{"compound": "D023 Al₃Zr", "method": "r2SCAN meta-GGA", "volume [Å³/atom]": 17.2, "lab value": "volume = 17.34 Å³/atom (diffraction)"}
{"compound": "Y₂C", "space_group": "No. 166", "system": "at 3 gigapascals", "method": "PET-OMAD-S (machine-learned potential)", "volume [Å³/atom]": 21.0, "lab value": "Y2C (R-3m) at ambient pressure: volume = 22.71 Å³/atom (diffraction)"}
{"compound": "PtLi", "space_group": "No. 187", "method": "PET-OMAD-S (machine-learned potential)", "volume [Å³/atom]": 13.4, "lab value": "volume = 13.62 Å³/atom (diffraction)"}
{"compound": "Li4FeO5", "space_group": "P-1", "method": "r2SCAN+U", "volume [Å³/atom]": 8.3}